First-principles data

crystal, space group, system, functional, remark, result, measured
AgMn4S8, F-43m, -, r2SCAN, -, magnetisation 0.61 T; spin polarisation at Fermi level 98 %, -
CdTe, -, H–In defect pair (H_i–In_Cd), HSE06, shallow levels aren't counted, highest stable charge 2 e; lowest stable charge 0 e, -
P-43m Cu3VSe4(110) on P21/c LaTaO4(100), -, -, r²SCAN+rVV10, -, shortest distance across 1.88 Å, -
La2W3O12, C2/c, -, r2SCAN, -, formation energy -2.9 eV/atom, formation enthalpy = -4540 kJ/mol
NaS2, I-42d, "P atom occupying a S lattice site, Wyck. 16e, frac. coords [0.12, 0.65, 0.65]", r²SCAN with HSE06 band edges, -, transition level above valence band (0/-1) 1.63 eV; transition level below conduction band (0/-1) 1.46 eV, -
"YSi contact on Si(100), with segregated Ga", -, -, r²SCAN with HSE06 band edges, this method failed its lab check, electron barrier 0.37 eV; hole barrier 0.75 eV, -
LiH, Fm-3m, native Li interstitial, HSE06, -, transition level above valence band (+1/0) 3.95 eV; transition level below conduction band (+1/0) 0.02 eV, -
GaTeF, Pnnm, at a temperature of 300 K, r²SCAN+rVV10, -, lattice thermal conductivity within one 100 nm grain (a) 1.2 W/(m K); lattice thermal conductivity within one 100 nm grain (b) 0.70 W/(m K); lattice thermal conductivity within one 100 nm grain (c) 2.4 W/(m K), -
Cr2B, I4/mcm, at 1.5 GPa, PET-OMat-S (machine-learned potential), -, volume 9 Å³/atom, Cr2B (I4/mcm) at ambient pressure: volume = 9.67 Å³/atom (diffraction)
YAu2O4, C2/c, -, r2SCAN, -, bulk over shear modulus 2.95; longitudinal sound speed 4.79 km/s; transverse sound speed 2.31 km/s; mean sound speed 2.60 km/s; Debye temperature 331 K; minimum lattice thermal conductivity 0.95 W/(m K), -
mullite-type Al5O6(BO3), -, "(110)-oriented surface, terminated by B over O, from the bulk band edges", HSE06, -, surface ionization energy 9.2 eV, -
YPt10Bi, Pmmm, -, r2SCAN, -, "electrons per atom (filled shells, Y 4d) 1.8; band centre from the Fermi level (filled shells, Y 4d) -3.31 eV; electrons per atom (filled shells, Pt 5d) 9.0; band centre from the Fermi level (filled shells, Pt 5d) -3.42 eV; electrons per atom (filled shells, Bi 6s) 2.0; band centre from the Fermi level (filled shells, Bi 6s) -11.16 eV", -
(010)-oriented Ag2CdSiSe2S2 surface, Fmm2, "terminated by a half-occupied layer of Ag over Se, from the bulk band edges", r2SCAN, -, surface electron affinity 4.9 eV, -
MgCdSe2, P-4m2, -, r²SCAN+rVV10 and r²SCAN, signs depend on the cell's orientation, piezoelectric stress coefficient (e15) -0.23 C/m²; piezoelectric stress coefficient (e31) -0.25 C/m², -
Y6GeTe3Se2, C2/m, "I atom occupying a Te lattice site (site 1 of 2), 1/9 substitution", LDA, -, density of states within about 0.4 eV of the Fermi level 0.424 states/eV per atom, -
Rb2PuBr4Cl2, C2/m, -, r²SCAN+rVV10, -, distance to the next valence band of its spin 0.06 eV, -
Na2SrPaS4, I-4m2, -, r²SCAN+rVV10, -, electron density of states mass 0.92 m_e; effective density of conduction states at 300 K 2.2e+19 per cm³; distance to the next conduction band of its spin 0.18 eV; hole density of states mass 27 m_e; effective density of valence states at 300 K 3.5e+21 per cm³; distance to the next valence band of its spin 1.91 eV, -
Mg2IrCu3, R-3m, -, r2SCAN, -, volume 14 Å³/atom, -
BaAl2As2, P21/c, holes, HSE06 + spin-orbit coupling, -, Seebeck coefficient at 900 K (doping 1e+18 per cm³) 681 μV/K; Seebeck coefficient at 900 K (doping 1e+19 per cm³) 484 μV/K; Seebeck coefficient at 900 K (doping 1e+20 per cm³) 288 μV/K; Seebeck coefficient at 900 K (doping 1e+21 per cm³) 111 μV/K, -
Zr3Ti3Ga2Si, P-62m, -, r2SCAN, -, field gradient Vzz (Si) -0.91 ×10²¹ V/m²; field gradient's asymmetry (Si) 0.05, -
MoGe, P213, -, r2SCAN, -, shear modulus 115 GPa; Young's modulus 290 GPa; Poisson ratio 0.26; density 9.12 g/cm³; hydrostatic bulk modulus 201 GPa; universal anisotropy index 0.01, -
Hf2ZrMoO8, P-42m, -, LAK, -, formation energy -3.4 eV/atom, -
LaMnRuC2, I-4m2, -, r2SCAN, -, states at the Fermi level 0.44 per eV per atom, -
Zr2Ni2Si3, C2/m, -, r2SCAN, -, magnetic moment 0.0 μB/atom, -